Calculations on Mn$_2$ZnPN$_4$ in I-42m, no. 121 with r²SCAN yield a density of 4.99 g/cm³, a cohesive energy of 4.35 eV/atom and a states at Fermi level of 0.091 per eV per atom. With r2SCAN+rVV10, we obtain for GaBiTl$_2$Te$_4$ in I-42m, no. 121 a net moment of 0.00 μB per atom. Calculations on ordered Sr$_{0.5}$Ca$_{0.5}$S in P6$_3$mc, no. 186 with HSE06 yield a calculated band gap of 3.42 eV. With r2SCAN+rVV10, we obtain for HgCsCl$_3$ in P3$_2$21, no. 154 a density of 4.74 g/cm³, an energy above competing phases of -9 meV/atom and a cohesive energy of 2.59 eV/atom. With r2SCAN+rVV10, we obtain for HfTaPb5Te in P4/nmm (wavelength: 633, thickness: 10) a least plasma energy over polarisations of 1.48 eV, a reflectance at 633 nm of 61 %, a plasmonic quality −ε1/ε2 at 633 nm of 0.15, a lightness L* of 84, a redness a* of -1 and a yellowness b* of -1. Calculations on hexagonal potassium antimonide with PBEsol yield a volume of 41.9 Å³ per atom. When K3Sb (P63/mmc) is measured, the volume is 42.02 Å³/atom (diffraction). Calculations on RuK$_2$SbO$_6$ in P4/mmm, no. 123 with r²SCAN yield an energy of formation of -1.51 eV per atom. Calculations on V2C in P-3m1 with r²SCAN yield a volume of 10.8 Å³ per atom. In experiments on V2C (Pbcn), the volume is 10.99 Å³/atom (diffraction).